compound, symmetry, expt., theory, ε∞ (r2SCAN)
CaY2S4, Pnma, -, DFT-r2SCAN, 5.54
ZrSF2, Pmma, -, DFT-r2SCAN, 4.71
GaBeBr3, P21/c, -, DFT-r2SCAN, 3.66
HfGeSe3, Pnma, -, DFT-r2SCAN, 8.40
α-AlCaF5, -, -, DFT-r2SCAN, 1.96
ordered Sn0.5Ge0.5O2, P21/c, -, DFT-r2SCAN, 4.13
Hg2SiSe4, I-42m, -, DFT-r2SCAN, 7.93
Ba2Cu2Cd2S5, C2/m, -, DFT-r2SCAN, 6.88
NaCuIn2Te4, I-4, -, DFT-r2SCAN, 8.72
alpha-PbO2-type GeO2, -, GeO2 (P42/mnm): electronic permittivity 4.4 (along c), DFT-r2SCAN, 4.11
MgTe, Fm-3m, -, DFT-r2SCAN, 7.50